Calculated properties

1. rhombohedral Br1 C1 N1 in R3m, in the unit cell of CIN: DFT (LDA) theoretical band gap E_g 5.0 eV
2. tetragonal Cu-Ru compound Cu8Ru in I4/mmm: DFT-HSE06 theoretical band gap E_g 0.0 eV
3. Mg2PbZnTe4 in Cm: DFT-HSE06 theoretical band gap E_g 1.7 eV
4. rhombohedral Ru-Ni-Ag compound RuNi2Ag in R-3m, in the unit cell of CoNi2Ag: DFT-HSE06 theoretical band gap E_g 0.0 eV
5. monoclinic manganese iron silicide (MnFeSi2) in P21, (100)-oriented surface, film 4.4 angstroms in thickness: DFT-r2SCAN theoretical band gap E_g 0.0 eV
6. HgSnF6 in R-3: DD-r2SCANH with spin-orbit coupling theoretical band gap E_g 7.2 eV
7. monoclinic Bi2 O6 S1 in C2/c: DFT-HSE06 theoretical band gap E_g 4.0 eV
8. Ag2CdSnS4 in Pm: DFT-HSE06 theoretical band gap E_g 0.4 eV
9. K2LiCdBr5 in Cmc21: DFT-HSE06 theoretical band gap E_g 4.2 eV
10. rhombohedral sodium lanthanum selenide (NaLaSe2) in R-3m: GW (G0W0 from r2SCAN) theoretical band gap E_g 3.4 eV
11. triclinic C30H32N2O2S2Si2 in P-1: DFT-HSE06 theoretical band gap E_g 2.4 eV
12. rhombohedral Ti-Co compound Ti4Co3 in R-3: optPBE-vdW theoretical band gap E_g 0.0 eV
13. tetragonal In2 Ni1 Pd1 Ti2 Zn2 in P-4m2: DFT-r2SCAN theoretical band gap E_g 0.0 eV
14. dolomite-type SrMgC2O6, (0001)-plane biaxial strain: +2%, cell clamped out of plane: HISS+SOC theoretical band gap E_g 8.1 eV
15. orthorhombic O2 Si1 in Fddd: DFT-HSE06 theoretical band gap E_g 7.7 eV [experimental value: O2 Si1 (phase not stated): band gap = 9.0 eV (300 K)]
16. trigonal calcium cadmium phosphide (CaCd2P2) in P-3m1: DD-RSH-CAM with spin-orbit coupling theoretical band gap E_g 1.6 eV [experimental value: band gap = 1.58 eV (powder, photoluminescence)]
17. trigonal C1 O1 Ta2 in P3m1, in the unit cell of Ta2CN: DFT-HSE06 theoretical band gap E_g 0.0 eV
18. Y3RhGa3Si2 in P-62m: SOGGA theoretical band gap E_g 0.0 eV
19. monoclinic ordered As2Te1.5S1.5 in Cm, (001)-plane biaxial strain: +2.4%, cell clamped out of plane: HSE06+D3 theoretical band gap E_g 1.1 eV
20. tetragonal Au2 Se4 Si1 Zn1 in I-4: evGW0@r2SCAN theoretical band gap E_g 0.7 eV
21. 8H-ZnS, -0.8% isotropic strain within the (11-20) plane: GW (G0W0 from r2SCAN) theoretical band gap E_g 3.7 eV [experimental value: unstrained ZnS (8H, P63mc): band gap = 3.83 eV]
22. LaSiP3 in P21/c: GW (G0W0 from r2SCAN) theoretical band gap E_g 1.4 eV
23. rhombohedral B2 O6 Po1 Sr1 in R-3: DFT-r2SCAN theoretical band gap E_g 4.1 eV
24. orthorhombic ordered Cd0.25Zn0.75S in Amm2: DFT-r2SCAN theoretical band gap E_g 2.2 eV [experimental value: Cd0.25Zn0.75S (alloy, P63mc): band gap = 3.2 eV (film, optical absorption)]
25. trigonal cobalt aluminum silicide (Co2Al2Si) in P-3m1, -2% uniaxial deformation along [0001]: DFT-HSE06 theoretical band gap E_g 0.0 eV
26. GeCl4 in I-42m, at 6 GPa: rVV10 theoretical band gap E_g 3.1 eV
27. triclinic vanadium selenide (V2Se3) in P-1: DFT-HSE06 theoretical band gap E_g 0.0 eV
28. trigonal barium bismuth oxide (BaBi2O6) in P-31m: DFT-HSE06 theoretical band gap E_g 2.8 eV [experimental value: band gap = 2.6 eV (powder, 295 K, diffuse reflectance)]
29. VP3O9 in P212121: DFT-HSE06 theoretical band gap E_g 3.5 eV
30. rhombohedral barium niobium vanadium oxide (BaNb2V2O11) in R-3m: GW (G0W0 from r2SCAN) theoretical band gap E_g 3.9 eV
31. orthorhombic Rb-Pb-Bi compound RbPbBi in Imm2: DFT-HSE06 theoretical band gap E_g 0.0 eV
32. triclinic F1 O4 S1 V1 in P-1: DFT-HSE06 theoretical band gap E_g 3.0 eV